DFT results

* ThZrN2 [R-3m]: r2SCAN+rVV10 density ρ 10.25 g/cm3, energy above the lowest-energy combination of other phases 35 meV per atom, cohesive energy (E_coh) 7.36 eV atom⁻¹, density of states at the Fermi energy 0.30 per eV per atom
* VMoO5 (vanadium molybdenum oxide) [P4/n], ε_biax = +2.4% in the (001) plane: r²SCAN largest single-site spin moment (m_max) 0.947 Bohr magnetons [experiment: unstrained VMoO5 (P4/n): ordered moment = 0.41 μB (for V, 2 K, neutron powder diffraction)]